With DFT-HSE06, we obtain for BiOF (Pbcm) a theoretical E_gap of 4.41 eV. Experiment gives BiOF (P4/nmm) a band gap of 3.4 eV.
Calculations on Ni17Co3Nb3P6 (No. 160) with DFT-r2SCAN yield a theoretical E_gap of 0.00 eV.
Calculations on Sr2ClF3 (No. 224) with HSE06@PBE yield a theoretical E_gap of 7.65 eV.
With DFT-r2SCAN, we obtain for AlLiSi2O6 (No. 15) a theoretical E_gap of 6.48 eV.
Calculations on VNaO3 (No. 160) with DFT-r2SCAN yield a theoretical E_gap of 2.17 eV. In the lab, VNaO3 (C2/c) shows a band gap of 3.1 eV (powder, 295 K, diffuse reflectance).
Calculations on CsYHgSe3 (Cmcm) with DD-r2SCANH with spin-orbit coupling yield a theoretical E_gap of 2.75 eV. As measured, it has a band gap of 2.54 eV (single crystal, (001) face, single-crystal optical absorption).
Calculations on RbO3Cl (No. 160) with DFT-PBEsol yield a theoretical E_gap of 5.13 eV.
With PBE0, we obtain for InF3 (R-3c) a theoretical E_gap of 7.08 eV. Measurements on it find a band gap of 8.2 eV.